Computed values

| compound | space group | case | functional | volume [Å³/atom] | experiment |
|---|---|---|---|---|---|
| Sr3TiFe2O9 | P4/mmm | - | r²SCAN | 11.5 | - |
| Pb2Sn4ZnHgSe8 | C2/m | - | PET-OMat-S (machine-learned potential) | 27.0 | - |
| CaAuGa4 | Cmcm | - | r²SCAN | 19.2 | - |
| In2Ga4NP4As | P1 | +0.5% biaxial strain in the (100) plane | r²SCAN | 20.6 | - |
| bismuth(III) telluride | R3m | - | r2SCAN+rVV10 | 35.4 | Bi2Te3 (R-3m): volume 33.87 Å³/atom (diffraction) |
| Ti2CrPd | P4/mmm | - | r²SCAN | 14.7 | - |
| sodium gallate | I-42d | - | WC | 13.0 | NaGaO2 (Pna21): volume 13.12 Å³/atom (diffraction) |
| ScCrV2O6 | P1 | - | r2SCAN+U | 10.4 | - |
| CuPt-ordered GaAlAs2 | - | -0.75% biaxial strain in the (0001) plane | SevenNet-0 (machine-learned potential) | 23.4 | - |
| CsK2Br3 | Immm | at 4 GPa | r²SCAN | 33.8 | - |
| TiRuCoP2 | I-4m2 | - | r²SCAN | 13.0 | - |
| Na3Mg2PaTe6 | C2/m | - | r2SCAN+rVV10 | 29.5 | - |
| Sr3HfFeRuO9 | P3m1 | - | GGA-PBEsol | 11.9 | - |
| MoFe4Pt | F-43m | - | r²SCAN | 12.8 | - |
| C16H10HgN4O2 | P-1 | - | rVV10 | 10.3 | volume 10.44 Å³/atom (85 K, diffraction) |
| Mg4S2SeTe | P3m1 | - | MACE-MPA-0 (machine-learned potential) | 26.9 | - |
| NbMnGe | I4/mmm | - | r²SCAN | 15.1 | NbMnGe (P-62m): volume 14.94 Å³/atom (diffraction) |
| GeSeTe | Immm | at 3 GPa | rVV10 | 28.6 | - |
| YAg3F6 | R-3c | - | r²SCAN | 16.1 | - |
| MoPt2Zn | P4/mmm | - | r²SCAN | 14.7 | - |
| BaMgO2 | P4/nmm | - | SCAN | 15.0 | - |
| Y3Cu9Al2 | Immm | - | r²SCAN | 15.9 | - |
| Ba3SrTaNbO9 | P3m1 | +3% biaxial strain in the (0001) plane | GGA-PBEsol | 15.7 | - |
| C4H10Br2CuN10 | P-1 | - | r2SCAN+D3(BJ) | 10.6 | volume 11.06 Å³/atom (295 K, diffraction) |
| Ba12AgAu6 | Im-3 | - | r²SCAN | 42.5 | - |
| ZrMoW | Imma | - | PET-OMAD-S (machine-learned potential) | 18.0 | - |
| ZnCo2HfO6 | C2 | - | r2SCAN+U | 10.6 | - |
| SrCd4Ge3 | P4/mmm | - | GGA-PBEsol | 23.0 | - |
| TiP-type zirconium monoarsenide | P63/mmc | - | r²SCAN | 20.5 | volume 20.16 Å³/atom (diffraction) |
| MgIr | Pm-3m | - | r²SCAN | 14.8 | - |
| orthorhombic lanthanum tantalate | - | - | GGA-PBEsol | 13.5 | volume 13.63 Å³/atom (diffraction) |
| InGa4PAs4 | R3m | +0.75% biaxial strain in the (0001) plane | r2SCAN+D4 | 23.3 | - |